Computed values

BaSiSe₃ in C2/m, monoclinic, gallium substitutional on silicon, 1 in 8 by PBEsol → substitutional energy 0.8 eV
A15 Nb3Os in Pm-3n by r²SCAN → interband ε_2 at 0.5 eV 77, interband ε_2 at 0.75 eV 61, interband ε_2 at 1 eV 62, interband ε_2 at 1.25 eV 46, interband ε_2 at 1.5 eV 37, interband ε_2 at 2 eV 37
Ti₂NiSb in P2₁/m, monoclinic by r²SCAN → optical reflectivity R at 450 nm 49 %, optical reflectivity R at 550 nm 51 %, optical reflectivity R at 633 nm 51 %, optical reflectivity R at 650 nm 51 %
crystalline AlTc on amorphous ZrO2 by r2SCAN with HSE06 band edges (remark: a learned potential made the glass; doubtful) → hole Schottky barrier 3.915 eV
KBa3Ga5Se10Cl2 in P1 by r2SCAN+rVV10 → crystal density 4.75 g/cm³, E_compound − E_competing phases 0 meV/atom, atomization energy per atom 3.98 eV atom⁻¹
TaFeRuIr in Pmmm, orthorhombic by r²SCAN → electric field gradient V_zz at Ru 6.79 ×10²¹ V/m², η_Q(Ru) 0.93, magnitude of C_Q(Ru) 75.5 MHz, highest nuclear quadrupole resonance frequency of ruthenium 20.2 MHz
monoclinic ZnAs₂ by SCAN → calculated direct gap E_g^dir 0.46 eV [lab value: band gap 1.05 eV (monoclinic, exciton optical spectroscopy)]
SrYPd₆B in F4̄3m, cubic, (110) surface by r²SCAN → γ_surf 1.4 J/m2
Sr2PdPtBi4 in Amm2 by r2SCAN+rVV10 → 400–700 nm absorption cross section per volume of a sphere in water in the small-particle limit 21 μm²/μm³, 700–1350 nm absorption cross section per volume of a sphere in water in the small-particle limit 7.2 μm²/μm³
Li4GaF7 in F-43m by r²SCAN → electron band mass 0.67 m0
HfTa₅Mo₄ in P4/mmm, tetragonal by r²SCAN → DOS at the Fermi level (SOC included) 0.89 per eV per atom
In₂NP in P3m1, trigonal, +1.5% biaxial strain in the (0001) plane by vdW-DF3-opt2 → lowest optical-branch frequency at the BZ center (negative for an imaginary mode) 39.39 cm^-1
HfTa4Mo5 in P4/mmm by r²SCAN → 400–700 nm absorption cross section per volume of a sphere in water in the small-particle limit 14 μm²/μm³, 700–1350 nm absorption cross section per volume of a sphere in water in the small-particle limit 4.0 μm²/μm³
TaTe₂ in Pnma, orthorhombic by r2SCAN+rVV10 → mean Bader effective charge Q_B of Ta 1.13 e, mean Bader effective charge Q_B of Te -0.57 e
Co3Mn3S8 in R-3m by r2SCAN + SOC → MCA constant 0.041 MJ/m³, magnetocrystalline anisotropy (MCA) 0.020 meV per magnetic atom, spin contribution to the magnetization 0.20 T
CBr₄ phase II, at 6 GPa by r2SCAN+D3(BJ) → unit-cell parameter a 19.39 Å, unit-cell parameter b 10.70 Å, cell parameter along the c axis 18.98 Å, crystal density 4.869 g/cm³, mean nearest-neighbour distance 1.927 Å, shortest C nearest-neighbour distance 1.921 Å [lab value: CBr4 (C2/c) at ambient pressure: density 3.42 g/cm³]
Ti₆Al₂C in P4/mmm, tetragonal by PBEsol → lowest optical-branch frequency at the BZ center (negative for an imaginary mode) 162.1 cm^-1
PbMgF₆ in R3̄, rhombohedral, at 300 K by r²SCAN → frequency below which phonons contribute 50% of κ_L in 100 nm grains 56 cm^-1, frequency below which phonons contribute 90% of κ_L in 100 nm grains 167 cm^-1
Ho2O2S in P-3m1 by r²SCAN → shear modulus G 74.5 GPa, Young modulus 189 GPa, ν 0.27, crystal density 8.15 g/cm³, inverse volume compressibility 134 GPa, universal anisotropy factor A_U 0.11 [lab value: density 8.02 g/cm³ (X-ray)]
Ca₃Pd₄Sn₂P₂ in P3̄m1, trigonal by r²SCAN → electric field gradient V_zz at Sn -4.03 ×10²¹ V/m², η_Q(Sn) 0.00, electric field gradient V_zz at P -0.13 ×10²¹ V/m², η_Q(P) 0.00
Pd₃PtSi₄ in Pm, monoclinic by r²SCAN → mean Bader effective charge Q_B of Pd -0.60 e, mean Bader effective charge Q_B of Pt -1.23 e, mean Bader effective charge Q_B of Si 0.76 e
Hf₄Mn₃Cu in Pmmm, orthorhombic by r²SCAN → electric field gradient V_zz at Cu 0.68 ×10²¹ V/m², η_Q(Cu) 0.01, magnitude of C_Q(Cu) 3.62 MHz, highest nuclear quadrupole resonance frequency of copper 1.81 MHz
HgPb3Se3Te in R3m by LDA → lowest optical-branch frequency at the BZ center (negative for an imaginary mode) 30.48 cm^-1
A-type La₂O₃, pair made of a fluorine substitutional on oxygen and a silicon substitutional on lanthanum by PBE0 (remark: some electrons of F_O–Si_La(-5) may be the host's own; F_O–Si_La(-5) may not be converged; the host may rearrange around F_O–Si_La(-5)) → ε(-5/0) − E_v 5.18 eV